## rock-salt BaS [Fm-3m]
GGA-PBEsol results
αV/3 (300 K): 13.02 ppm/K
thermodynamic Grüneisen parameter γth at 300 K: 1.458
isobaric heat capacity at 300 K: 48.88 J/(mol K)
298.15 K entropy: 78.84 J/(mol K)
experiment: linear thermal expansion coefficient 12 10⁻⁶/K (cubic, 298 to 1273 K), heat capacity 49.38 J/(mol K) (295 K, low-temperature calorimetry), standard entropy 78 J/(mol K) (298 K)

## Cu [Fm-3m]
GGA-PBEsol results
αV/3 (300 K): 14.07 ppm/K
thermodynamic Grüneisen parameter γth at 300 K: 2.024
isobaric heat capacity at 300 K: 24.23 J/(mol K)
298.15 K entropy: 31.24 J/(mol K)
experiment: linear thermal expansion coefficient 17 10⁻⁶/K (annealed), Grüneisen parameter 2.01 (adiabatic decompression), heat capacity 24.5 J/(mol K) (solid), standard entropy 33.16 J/(mol K) (298.15 K)

## NaCl-type sodium iodide (NaI)
PET-OMAD-S (machine-learned potential) results
αV/3 (300 K): 44.44 ppm/K
thermodynamic Grüneisen parameter γth at 300 K: 1.693
isobaric heat capacity at 300 K: 52.32 J/(mol K)
298.15 K entropy: 99.26 J/(mol K)
experiment: linear thermal expansion coefficient 45 10⁻⁶/K (295 K, compiled room-temperature measurements), Grüneisen parameter 1.59 (298.15 K, thermodynamic), heat capacity 52.1 J/(mol K) (298.15 K, evaluated compilation), standard entropy 98.5 J/(mol K) (298 K)

## rock salt tin selenide (SnSe)
PET-OMAD-S (machine-learned potential) results
αV/3 (300 K): 20.58 ppm/K
thermodynamic Grüneisen parameter γth at 300 K: 2.170
isobaric heat capacity at 300 K: 51.02 J/(mol K)
298.15 K entropy: 95.92 J/(mol K)
experiment: SnSe (Pnma): heat capacity 50.6 J/(mol K) (298.15 K), standard entropy 86.2 J/(mol K) (298 K)

## rock-salt NbC [Fm-3m]
GGA-PBEsol results
αV/3 (300 K): 5.391 ppm/K
thermodynamic Grüneisen parameter γth at 300 K: 1.859
isobaric heat capacity at 300 K: 37.36 J/(mol K)
298.15 K entropy: 34.08 J/(mol K)
experiment: linear thermal expansion coefficient 6.6 10⁻⁶/K (fcc (γ)), heat capacity 8.92 cal/(mol K) (298 K), standard entropy 35.4 J/(mol K) (298 K)

## CdCa [R3̄m]
GGA-PBEsol results
αV/3 (300 K): 20.55 ppm/K
thermodynamic Grüneisen parameter γth at 300 K: 1.456
isobaric heat capacity at 300 K: 50.78 J/(mol K)
298.15 K entropy: 90.38 J/(mol K)

## rock salt sodium chloride (NaCl) [Fm3̄m]
GGA-PBEsol results
αV/3 (300 K): 38.12 ppm/K
thermodynamic Grüneisen parameter γth at 300 K: 1.650
isobaric heat capacity at 300 K: 50.54 J/(mol K)
298.15 K entropy: 72.00 J/(mol K)
experiment: linear thermal expansion coefficient 39.7 10⁻⁶/K (cubic, single crystal, 298 K), Grüneisen parameter 1.58, heat capacity 49.8 J/(mol K) (cubic, single crystal), standard entropy 72.14 J/(mol K) (halite, 298.15 K)

## ordered Si₀.₇₅Ge₀.₂₅O₂ [Immm]
PET-OMAD-S (machine-learned potential) results
αV/3 (300 K): 4.720 ppm/K
thermodynamic Grüneisen parameter γth at 300 K: 1.220
isobaric heat capacity at 300 K: 45.39 J/(mol K)
298.15 K entropy: 29.541 J/(mol K)

## Cu3Au-type PdCu₃
PET-OMAD-S (machine-learned potential) results
αV/3 (300 K): 13.91 ppm/K
thermodynamic Grüneisen parameter γth at 300 K: 2.141
isobaric heat capacity at 300 K: 97.04 J/(mol K)
298.15 K entropy: 133.36 J/(mol K)

## L12 Pt₃Pd
PET-OMAD-S (machine-learned potential) results
αV/3 (300 K): 9.407 ppm/K
thermodynamic Grüneisen parameter γth at 300 K: 2.669
isobaric heat capacity at 300 K: 98.32 J/(mol K)
298.15 K entropy: 153.28 J/(mol K)

## CsCl-type MgAu
PET-OMAD-S (machine-learned potential) results
αV/3 (300 K): 21.17 ppm/K
thermodynamic Grüneisen parameter γth at 300 K: 2.389
isobaric heat capacity at 300 K: 49.34 J/(mol K)
298.15 K entropy: 81.02 J/(mol K)
experiment: heat capacity 49.8 J/(mol K) (290 to 373 K, mean over 17-100 C)

## In₄SbN₃ [P4̄3m]
GGA-PBEsol results
αV/3 (300 K): 5.329 ppm/K
thermodynamic Grüneisen parameter γth at 300 K: 0.790
isobaric heat capacity at 300 K: 177.52 J/(mol K)
298.15 K entropy: 249.36 J/(mol K)